Simulation summary

## a-Y0.6Be0.4O1.11N0.12/4H-SiC interface
r2SCAN with hybrid band edges results
remark: a learned potential made the glass
valence-band offset ΔEv (barrier for holes from 4H-SiC into Y0.6Be0.4O1.11N0.12): 1.584 eV

## amorphous InGaZnO4, interstitial O
HSE06 hybrid DFT results
remark: this method missed its lab check; a learned potential made the glass; only 3 of 6 sites gave a value
trap level σ over sites (vertical transition -2 → -1, energies from Ev): 0.14 eV

## NbSiSb in P4/nmm, Sb and Si on each other's sites, charge: 0
r2SCAN meta-GGA results
energy required to interchange two atoms on nearby lattice sites: 1.48 eV

## Ni4Ti3Sb4 in I-42m, no. 121
r2SCAN meta-GGA results
effective mass of holes in the a–b plane: 0.68 m0
c-axis hole effective mass: 9.2 m0

## VGaPb4O8 in Cmmm, no. 65, under an applied pressure of 2 GPa
GAM results
remark: doubtful
CBM effective mass: 1.45 m0

## Co4ZrSc2Ge4 in Immm, no. 71
r2SCAN meta-GGA results
max. atomic-sphere spin moment ms: 1.32 Bohr magnetons
energy difference E_non-AM − EAM between the most stable non-altermagnetic and altermagnetic orders: -86 meV per magnetic atom

## 3R β-CuSCN
r2SCAN meta-GGA results
largest phonon frequency in the Brillouin zone: 2207 cm^-1
highest LO phonon frequency at Γ: 2207 cm^-1
mean phonon frequency: 425 cm^-1
ΘD from the first moment of the phonon DOS: 815 K
maximum phonon gap: 1386 cm^-1
zero-point energy: 79.0 meV atom⁻¹

## TiMnBi2O6 in R3, no. 146
r2SCAN+U results
Ti quadrupolar coupling magnitude: 17.1 MHz
highest Ti NQR frequency: 3.66 MHz

## CaIn8Bi6 in R-3
r2SCAN+rVV10 results
N(EF) with SOC: 0.42 per eV per atom

## LaCu3Al2 in Cmmm
r2SCAN meta-GGA results
CIELAB lightness L*: 79
CIE 1976 a* coordinate: 0.00
CIELAB b*: -1
C* value in CIELAB color space: 1

## MnV3Ti2 in R-3m, no. 166
r2SCAN meta-GGA results
electric field gradient Vzz at Ti: 0.15 ×10²¹ V/m²
EFG asymmetry parameter η at the Ti site: 0.00
Ti quadrupolar coupling magnitude: 0.916 MHz
highest Ti NQR frequency: 0.196 MHz
electric field gradient Vzz at V: 1.87 ×10²¹ V/m²
EFG asymmetry parameter η at the V site: 0.11

## NaKSe in Pnma, no. 62, p-type carriers
r2SCAN+SOC results
S (900 K, doping 1e+18 cm⁻³): 765 uV/K
S (900 K, doping 1e+19 cm⁻³): 567 uV/K
S (900 K, doping 1e+20 cm⁻³): 370 uV/K
S (900 K, doping 1e+21 cm⁻³): 181 uV/K

## Ru2TiSc in Fm-3m, no. 225
r2SCAN meta-GGA results
imaginary part of the interband dielectric function at 0.5 eV: 13
imaginary part of the interband dielectric function at 0.75 eV: 16
imaginary part of the interband dielectric function at 1 eV: 5.2
imaginary part of the interband dielectric function at 1.25 eV: 3.7
imaginary part of the interband dielectric function at 1.5 eV: 14
imaginary part of the interband dielectric function at 2 eV: 26

## BaSrCa2In2 in P-3m1
r2SCAN meta-GGA results
shear modulus G: 12.2 GPa
Young's modulus of elasticity: 30.4 GPa
Poisson's ratio: 0.24
ρ_calc: 3.98 g/cc
hydrostatic bulk modulus: 16.6 GPa
universal anisotropic index: 0.99

## PdBa2GeO6 in Fm-3m, no. 225, (2 1 1) surface plane
r2SCAN+rVV10 results
valence band maximum below the vacuum level: 5.71 eV

## Cu8HfMg3 in P3m1, no. 156
r2SCAN meta-GGA results
energy width ΔE of the hyperbolic window: 0.00 eV
average imaginary part of the interband relative permittivity (800–2500 nm): 63

## FeBa3N3 in P6_3/m, no. 176
r2SCAN shifted to the HSE06 gap results
calculated optical absorption onset relative to Eg: 0.18 eV
photon energy at which the direct absorption coefficient reaches 10 μm⁻¹: 0.85 eV
coefficient of direct absorption for 589 nm light: 13 per μm
η_max of an ideal 0.5 μm thick solar cell (direct transitions only): 4.2 %

## G-phase Co16Hf6Ge7
r2SCAN meta-GGA results
shortest Co–Ge distance: 2.35 Å
shortest Hf–Co distance: 2.79 Å

## NiPdCo6 in Pmm2, no. 25
PBEsol+DMFT results
maximum dynamically screened moment of a d shell in the paramagnetic state: 0.963 Bohr magnetons
largest instantaneous d-shell magnetic moment: 1.678 Bohr magnetons
quasiparticle mass enhancement: 2.423

## AgPt9Zr2 in P4/mmm, no. 123
r2SCAN meta-GGA results
imaginary part of the interband dielectric function at 3 eV: 17
imaginary part of the interband dielectric function at 5 eV: 8.8

## Bi2DyTl3Se6 in C2/m, no. 12
r2SCAN+rVV10 results
electron DOS effective mass: 0.30 m0
Nc at 300 K: 4.2e+18 per cm³
energy difference between the first and second conduction bands: 0.79 eV
hole effective mass mh*: 0.79 m0
hole DOS mass mdh: 0.99 m0
effective density of states in the valence band at 300 K: 2.5e+19 per cm³

## Zr3Rh4In in Pmma
r2SCAN meta-GGA results
4d orbital population per Zr atom (occupied states): 2.8
centroid of the occupied Zr 4d PDOS (EF = 0): -3.15 eV
4d orbital population per Rh atom (occupied states): 8.3
centroid of the occupied Rh 4d PDOS (EF = 0): -3.08 eV
5s orbital population per In atom (occupied states): 1.1
centroid of the occupied In 5s PDOS (EF = 0): -6.83 eV

## RhCuSe4 in C2/m, no. 12
r2SCAN meta-GGA results
⟨q_Bader⟩(Cu): 0.44 e
⟨q_Bader⟩(Rh): 0.31 e
⟨q_Bader⟩(Se): -0.19 e

## tetragonal GeO2(101) deposited on AgGaS2(101)
r2SCAN+rVV10 with HSE06 band edges results
valence-band offset (GeO2 minus AgGaS2): -2.64 eV
conduction-band offset (GeO2 minus AgGaS2): -1.16 eV

## Re2Fe2Ca3O12 in P1, no. 1
HSE06 hybrid DFT results
calculated direct gap Eg^dir: 1.05 eV
calculated band gap including spin-orbit coupling: 0.85 eV

## Rb2I3Br in C2/m, no. 12
DFT (PBEsol) results
formation energy from the elements: -1.18 eV per atom

## BiCuEu in P6_3/mmc, no. 194
r2SCAN+rVV10 results
magnetization: 1.06 T
degree of spin polarisation at the Fermi energy: 95 %
measured: saturation moment per atom 2.383 μB (hexagonal ZrBeSi-type, single crystal, in a saturating field, in the basal plane, 2 K, isothermal magnetisation up to 16 T)

## AlGa3N4 in Cm, no. 8, N 1s XPS peak
HSE06 hybrid DFT results
electron binding energy with the valence band edge Ev taken as zero: 394.48 eV

## amorphous Hf58Al16La13Ti13 oxide
r2SCAN with HSE06's shift results
remark: a learned potential made the glass
calculated optical gap E_opt from Tauc extrapolation: 4.368 eV
RI at 633 nm: 2.060

## Ca2BaAs2 in P-3m1, no. 164
DFT-LDA results
formation energy from the elements: -1.22 eV per atom

## Ba2(C2HO4)2(C2O4)·2H2O in P2_1/c, no. 14
r2SCAN+rVV10 results
CBM effective mass: 3.80 m0

## Zn2CaBa3 in P4mm, no. 99, (1 0 0) surface plane, outermost layer BaCaZn, subsurface Ba2Zn
r2SCAN meta-GGA results
E_vac − EF: 2.81 eV